First-principles data

Mn3SbTe3 (P63/m, No. 176); r2SCAN+rVV10; isochoric heat capacity C_V at T = 50 K 80.5 J/(mol K); isochoric heat capacity C_V at T = 100 K 135.1 J/(mol K); isochoric heat capacity C_V at T = 200 K 162.4 J/(mol K); isochoric heat capacity C_V at T = 298 K 168.7 J/(mol K); isochoric heat capacity C_V at T = 600 K 172.9 J/(mol K); isochoric heat capacity C_V at T = 1000 K 174.3 J/(mol K)
intermetallic CrFe2Al (P4/mmm, No. 123); PBEsol+DMFT; electronic specific heat coefficient 16.156 mJ/(mol K²)
ThIr2Si2 (thorium iridium silicide) (P4/nmm, No. 129); r²SCAN; energy above the hull (EAH) 0.0 meV atom⁻¹; atomization energy per atom 7.07 eV atom⁻¹; density of states at the Fermi level 0.53 per eV per atom; γ_bare 6.20 mJ/(mol K²); theoretical density 12.89 g/cm3; formation energy per atom including spin-orbit coupling -1.162 eV atom⁻¹
intermetallic Ni2Cu(001) slab (C2/c, No. 15), thickness t = 8.1 Å; PBEsol+DMFT; electronic specific heat coefficient 55.92 mJ/(mol K²)
alpha-PbO2-type SnO2 (Pbcn); r²SCAN; lattice vibrational entropy at 50 K 2.4 J/(mol K); lattice vibrational entropy at 100 K 10.8 J/(mol K); lattice vibrational entropy at 200 K 32.4 J/(mol K); lattice vibrational entropy at 298 K 51.9 J/(mol K); lattice vibrational entropy at 600 K 95.7 J/(mol K); lattice vibrational entropy at 1000 K 132.0 J/(mol K) [measured: SnO2 (P42/mnm): standard entropy = 49.01 J/(mol K) (298 K)]
YPd4As2 (yttrium palladium arsenide) (P42/mnm, No. 136); r²SCAN; energy above the hull (EAH) 9 meV atom⁻¹; atomization energy per atom 4.52 eV atom⁻¹; density of states at the Fermi level 0.46 per eV per atom; γ_bare 7.63 mJ/(mol K²); theoretical density 9.21 g/cm3
intermetallic Zr2TaFe(110) slab (P4mm, No. 99), thickness t = 4.4 Å; PBEsol+DMFT; electronic specific heat coefficient 17.872 mJ/(mol K²)
intermetallic CaCuIn (Pnma, No. 62); r²SCAN; energy above the hull (EAH) 30 meV atom⁻¹; atomization energy per atom 3.16 eV atom⁻¹; density of states at the Fermi level 0.37 per eV per atom; γ_bare 2.58 mJ/(mol K²); theoretical density 5.48 g/cm3
CaPbF4 (calcium lead fluoride) (P4/mmm, No. 123); GGA-PBEsol; average linear CTE at 300 K 21.34 ppm/K; mode-averaged Grüneisen parameter at T = 300 K 2.059; constant-pressure heat capacity at 300 K 142.56 J/(mol K); entropy at 298.15 K 178.86 J/(mol K)
Sc2MgS (scandium magnesium sulfide) (R3m, No. 160); r²SCAN; energy above the hull (EAH) 77 meV atom⁻¹; atomization energy per atom 4.18 eV atom⁻¹; density of states at the Fermi level 0.75 per eV per atom; γ_bare 7.08 mJ/(mol K²); theoretical density 2.78 g/cm3
Hf2AsP (R3m); r²SCAN; energy above the hull (EAH) 55 meV atom⁻¹; atomization energy per atom 6.04 eV atom⁻¹; density of states at the Fermi level 0.11 per eV per atom; γ_bare 1.08 mJ/(mol K²); theoretical density 10.25 g/cm3; formation energy per atom including spin-orbit coupling -1.297 eV atom⁻¹
intermetallic La8RuGa2 (C2/m, No. 12); r²SCAN; energy above the hull (EAH) 53 meV atom⁻¹; atomization energy per atom 4.28 eV atom⁻¹; density of states at the Fermi level 0.75 per eV per atom; γ_bare 19.5 mJ/(mol K²); theoretical density 6.87 g/cm3
intermetallic YPd2Al (R-3m, No. 166); r²SCAN; energy above the hull (EAH) 43 meV atom⁻¹; atomization energy per atom 4.90 eV atom⁻¹; density of states at the Fermi level 0.50 per eV per atom; γ_bare 4.68 mJ/(mol K²); theoretical density 7.25 g/cm3
ScLaRu2O6 (scandium lanthanum ruthenium oxide) (C2/m, No. 12); PBEsol+DMFT; electronic specific heat coefficient 23.05 mJ/(mol K²)
intermetallic RhSn (P213, No. 198), at a pressure of 4.5 GPa; PBEsol+DMFT; electronic specific heat coefficient 1.336 mJ/(mol K²)
WMn2Ga (Fm-3m), (110) surface, 4.1 Å film; PBEsol+DMFT; electronic specific heat coefficient 63.20 mJ/(mol K²)
intermetallic HfBe5 (P6/mmm, No. 191); r²SCAN; isochoric heat capacity C_V at T = 50 K 11.4 J/(mol K); isochoric heat capacity C_V at T = 100 K 27.0 J/(mol K); isochoric heat capacity C_V at T = 200 K 69.6 J/(mol K); isochoric heat capacity C_V at T = 298 K 100.2 J/(mol K); isochoric heat capacity C_V at T = 600 K 133.8 J/(mol K); isochoric heat capacity C_V at T = 1000 K 144.0 J/(mol K)
amorphous As36Ge27Te37; r2SCAN+rVV10 (remark: a learned potential made the glass); vibrational entropy at 300 K 5.10 k_B per atom; vibrational zero-point energy 24.4 meV atom⁻¹
RbNaMgCl4 (rubidium sodium magnesium chloride) (Pnma, No. 62); r2SCAN, quasi-harmonic to first order, at constant pressure, with the electrons' part, if any; heat capacity at constant pressure at 300 K (r2SCAN) 170.1 J/(mol K)
intermetallic Ti2TaPd9 (P4/mmm, No. 123); r²SCAN; energy above the hull (EAH) 51 meV atom⁻¹; atomization energy per atom 5.07 eV atom⁻¹; density of states at the Fermi level 0.64 per eV per atom; γ_bare 18.1 mJ/(mol K²); theoretical density 11.41 g/cm3; formation energy per atom including spin-orbit coupling -0.548 eV atom⁻¹
pilsenite (Bi4Te3); GGA-PBEsol; lowest optical phonon frequency at Γ (imaginary shown as negative) 28.94 cm-1; average linear CTE at 300 K 13.23 ppm/K; mode-averaged Grüneisen parameter at T = 300 K 1.319; constant-pressure heat capacity at 300 K 175.00 J/(mol K); entropy at 298.15 K 364.35 J/(mol K) [measured: standard entropy = 385.2 J/(mol K) (powder, 298 K, EMF of concentration cells)]
amorphous 22In2O3–41.5SnO2–36.6SiO2 (mol%); r2SCAN+rVV10 (remark: a learned potential made the glass); vibrational entropy at 300 K 2.27 k_B per atom; vibrational zero-point energy 77.2 meV atom⁻¹
La2RhAgC (lanthanum rhodium silver carbide) (P4/mmm, No. 123); r²SCAN; energy above the hull (EAH) 87 meV atom⁻¹; atomization energy per atom 5.18 eV atom⁻¹; density of states at the Fermi level 0.38 per eV per atom; γ_bare 4.55 mJ/(mol K²); theoretical density 7.42 g/cm3
intermetallic CoPdAl2 (P4/mmm, No. 123); r²SCAN; energy above the hull (EAH) 54 meV atom⁻¹; atomization energy per atom 4.68 eV atom⁻¹; density of states at the Fermi level 0.24 per eV per atom; γ_bare 2.24 mJ/(mol K²); theoretical density 6.99 g/cm3
SnSrOTe (Pnma, No. 62); r2SCAN+rVV10; isochoric heat capacity C_V at T = 50 K 41.2 J/(mol K); isochoric heat capacity C_V at T = 100 K 66.8 J/(mol K); isochoric heat capacity C_V at T = 200 K 85.2 J/(mol K); isochoric heat capacity C_V at T = 298 K 92.0 J/(mol K); isochoric heat capacity C_V at T = 600 K 97.6 J/(mol K); isochoric heat capacity C_V at T = 1000 K 98.8 J/(mol K)
intermetallic Pd2Pt3Cu (C2/c, No. 15); r²SCAN; energy above the hull (EAH) 21 meV atom⁻¹; atomization energy per atom 4.93 eV atom⁻¹; density of states at the Fermi level 1.29 per eV per atom; γ_bare 18.24 mJ/(mol K²); theoretical density 16.35 g/cm3; formation energy per atom including spin-orbit coupling -0.079 eV atom⁻¹
intermetallic Ba2PdAg3 (Fmmm, No. 69); r²SCAN; energy above the hull (EAH) 24 meV atom⁻¹; atomization energy per atom 3.15 eV atom⁻¹; density of states at the Fermi level 0.38 per eV per atom; γ_bare 5.40 mJ/(mol K²); theoretical density 6.79 g/cm3
VFe2B4 (vanadium iron boride) (Immm, No. 71); r²SCAN; energy above the hull (EAH) 3 meV atom⁻¹; atomization energy per atom 6.02 eV atom⁻¹; density of states at the Fermi level 0.38 per eV per atom; γ_bare 6.23 mJ/(mol K²); theoretical density 6.13 g/cm3
BaIr12B6 (barium iridium boride) (R-3m, No. 166); r²SCAN; energy above the hull (EAH) 31 meV atom⁻¹; atomization energy per atom 6.83 eV atom⁻¹; density of states at the Fermi level 0.69 per eV per atom; γ_bare 31.2 mJ/(mol K²); theoretical density 16.66 g/cm3; formation energy per atom including spin-orbit coupling -0.248 eV atom⁻¹
FeNi3S4 (iron nickel sulfide) (P-43m, No. 215), (001) plane strained biaxially by +3%; PBEsol+DMFT; electronic specific heat coefficient 29.096 mJ/(mol K²)
MgGe2 (magnesium germanide) (R-3m, No. 166); PET-OMAD-S (machine-learned potential); entropy at 298.15 K 106.41 J/(mol K)
CsVSe2 (cesium vanadium selenide) (C2/c, No. 15); PBEsol+DMFT; electronic specific heat coefficient 62.00 mJ/(mol K²)